First-principles data

| formula | symmetry | case | experiment | method | result |
|---|---|---|---|---|---|
| Lu1 N3 Sc2 | Immm, No. 71 | - | - | r2SCAN meta-GGA | lowest optical phonon frequency at Γ (imaginary shown as negative) 176.7 cm⁻¹ |
| hcp Re | - | (0001) biaxial strain, ε = +2.4% | unstrained Re (P63/mmc): resistivity = 17.5 μΩ cm (single crystal, in the basal plane, 275 K), electron–phonon coupling constant = 0.46 (by McMillan's formula); unstrained Re (hcp, P63/mmc): resistivity = 17.63 μΩ cm (single crystal, along c, 300 K) | r2SCAN meta-GGA | lowest optical phonon frequency at Γ (imaginary shown as negative) 52.06 cm⁻¹; phonon-limited basal-plane resistivity at room temperature 30.84 μΩ·cm; phonon-limited electrical resistivity ρ_c at room temperature 21.37 μΩ·cm; λ_ep 1.168; 300 K electron mean free path 2.679 nm |
| TaCo2Al | P4/mmm | - | - | r2SCAN meta-GGA | lowest optical phonon frequency at Γ (imaginary shown as negative) 145.7 cm⁻¹; phonon-limited basal-plane resistivity at room temperature 18.52 μΩ·cm; phonon-limited electrical resistivity ρ_c at room temperature 14.92 μΩ·cm; λ_ep 1.050; 300 K electron mean free path 9.611 nm |
| VNb2CN2 | P-6m2 | - | - | SevenNet-l3i5 (machine-learned potential) | lowest optical phonon frequency at Γ (imaginary shown as negative) -94.52 cm⁻¹ |
| Al1 Cu1 Ti2 | P4/mmm, No. 123 | - | - | MACE-MPA-0 (machine-learned potential) | lowest optical phonon frequency at Γ (imaginary shown as negative) 148.0 cm⁻¹ |
| Ag1 Al5 Mo1 Ti1 | P4/mmm, No. 123 | - | - | DFT (PBEsol) | lowest optical phonon frequency at Γ (imaginary shown as negative) 130.3 cm⁻¹ |
| Se2 Si1 | P3_121, No. 152 | - | - | DFT (PBEsol) | lowest optical phonon frequency at Γ (imaginary shown as negative) 32.40 cm⁻¹ |
| In2 P1 Sb1 | R3m, No. 160 | - | - | DFT (PBEsol) | lowest optical phonon frequency at Γ (imaginary shown as negative) 26.60 cm⁻¹ |
| SnSi4Ge5 | R3m | - | - | PET-OMat-S (machine-learned potential) | lowest optical phonon frequency at Γ (imaginary shown as negative) 40.20 cm⁻¹ |
| Al6 Ca1 | Pm-3m, No. 221 | - | - | MACE-MPA-0 (machine-learned potential) | lowest optical phonon frequency at Γ (imaginary shown as negative) -100.6 cm⁻¹ |
| B1 In1 N2 | I-42d, No. 122 | - | - | PET-OMat-S (machine-learned potential) | lowest optical phonon frequency at Γ (imaginary shown as negative) 157.2 cm⁻¹; lattice thermal conductivity (κ_xx + κ_yy + κ_zz)/3 at room temperature 18.76 W/m·K; in-plane (⊥ c) lattice thermal conductivity at room temperature 20.31 W/m·K; c-axis lattice thermal conductivity at room temperature 15.65 W/m·K; isotropic average of the lattice thermal conductivity tensor at room temperature in the absence of isotopic disorder 18.93 W/m·K |
| Ag1 Ta2 | P-3m1, No. 164 | in the Mo2Ag lattice | - | EAM (force field) | lowest optical phonon frequency at Γ (imaginary shown as negative) 80.09 cm⁻¹ |
| In1 N3 Sc1 Y1 | P3m1, No. 156 | - | - | DFT (PBEsol) | lowest optical phonon frequency at Γ (imaginary shown as negative) 104.0 cm⁻¹; one-third of the trace of the high-frequency dielectric tensor 9.373; n_avg (long-wavelength limit, mean over directions) 3.062 |
| cubic NbC | - | uniaxial [110] strain of +1.2% | unstrained NbC (Fm-3m): electron–phonon coupling constant = 0.72 | DFT (PBEsol) | lowest optical phonon frequency at Γ (imaginary shown as negative) 528.5 cm⁻¹; λ_ep 0.823; 300 K electron mean free path 3.941 nm |
| As1 Ga1 In1 P1 | P3m1, No. 156 | (0001) biaxial strain, ε = -1.6% | - | GFN1-xTB (tight binding) | lowest optical phonon frequency at Γ (imaginary shown as negative) 35.88 cm⁻¹ |
| fluorite-type PtGa2 | Fm-3m | -0.8% biaxial strain in the (001) plane | - | vdW-DF-cx | lowest optical phonon frequency at Γ (imaginary shown as negative) 157.4 cm⁻¹ |
| hexagonal close-packed Ti | - | (0001) in-plane biaxial strain of -2.4%, no out-of-plane cell relaxation | - | MEAM (force field) | lowest optical phonon frequency at Γ (imaginary shown as negative) 170.6 cm⁻¹ |
| c-BN | - | uniaxial [110] strain of -3% | unstrained BN (F-43m): thermal conductivity = 760 W/(m K) (300 K) | DFT (PBEsol) | lowest optical phonon frequency at Γ (imaginary shown as negative) 1043 cm⁻¹; lattice thermal conductivity (κ_xx + κ_yy + κ_zz)/3 at room temperature 944.5 W/m·K; isotropic average of the lattice thermal conductivity tensor at room temperature in the absence of isotopic disorder 1950 W/m·K |
| Br1 I2 Rb3 | P4/mmm, No. 123 | - | - | DFT (PBEsol) | lowest optical phonon frequency at Γ (imaginary shown as negative) 27.31 cm⁻¹; one-third of the trace of the high-frequency dielectric tensor 3.260 |
| TaNbN2 | P-6m2 | +3% biaxial strain in the (11-20) plane, other dimensions held | - | PET-MAD-S 1.6 (machine-learned potential) | lowest optical phonon frequency at Γ (imaginary shown as negative) 136.6 cm⁻¹ |
| Ga1 N6 Sc3 Y2 | R3, No. 146 | - | - | DFT (PBE) | lowest optical phonon frequency at Γ (imaginary shown as negative) 121.3 cm⁻¹; one-third of the trace of the high-frequency dielectric tensor 6.903; n_avg (long-wavelength limit, mean over directions) 2.627; birefringence Δn (n_e − n_o) 0.148 |
| Ag2 Cd1 S2 | P-3m1, No. 164 | - | - | PET-OMat-S (machine-learned potential) | lowest optical phonon frequency at Γ (imaginary shown as negative) 66.65 cm⁻¹ |
| rock-salt ScN | - | (001) in-plane biaxial strain of +2.25%, no out-of-plane cell relaxation | - | SevenNet-l3i5 (machine-learned potential) | lowest optical phonon frequency at Γ (imaginary shown as negative) 269.9 cm⁻¹ |
| NaTl-type NaIn | - | - | - | MACE-MPA-0 (machine-learned potential) | lowest optical phonon frequency at Γ (imaginary shown as negative) 91.27 cm⁻¹ |
| perovskite Ti3AlC | - | - | - | DFT (PBE) | lowest optical phonon frequency at Γ (imaginary shown as negative) 222.1 cm⁻¹ |
| TaSiC2 | P3m1 | - | - | DFT (PBEsol) | lowest optical phonon frequency at Γ (imaginary shown as negative) 139.2 cm⁻¹; phonon-limited basal-plane resistivity at room temperature 70.96 μΩ·cm; phonon-limited electrical resistivity ρ_c at room temperature 60.32 μΩ·cm; λ_ep 0.930; 300 K electron mean free path 2.374 nm |
| Al1 Ni1 Rh1 Ti1 | P4mm, No. 99 | - | - | DFT (PBEsol) | lowest optical phonon frequency at Γ (imaginary shown as negative) 127.1 cm⁻¹ |
| Al2NP | R3m | - | - | PET-MAD-S 1.6+D3(BJ) (machine-learned potential) | lowest optical phonon frequency at Γ (imaginary shown as negative) 167.3 cm⁻¹ |
| RhPtNiAl3 | P4mm | - | - | PET-OMat-S (machine-learned potential) | lowest optical phonon frequency at Γ (imaginary shown as negative) 74.66 cm⁻¹ |
| Ga1 N2 Y1 | P3m1, No. 156 | - | - | DFT (PBEsol) | lowest optical phonon frequency at Γ (imaginary shown as negative) 119.0 cm⁻¹ |
| Li2 O1 | Fm-3m, No. 225 | shear strain of +1.5% between the [001] and [110] directions | - | PET-OMat-S (machine-learned potential) | lowest optical phonon frequency at Γ (imaginary shown as negative) 425.4 cm⁻¹; lattice thermal conductivity (κ_xx + κ_yy + κ_zz)/3 at room temperature 19.87 W/m·K; isotropic average of the lattice thermal conductivity tensor at room temperature in the absence of isotopic disorder 20.53 W/m·K |
| Ga4 N1 P3 | P-4m2, No. 115 | shear strain of +2.25% between the [100] and [001] directions | - | DFT (PBE) | lowest optical phonon frequency at Γ (imaginary shown as negative) 83.73 cm⁻¹ |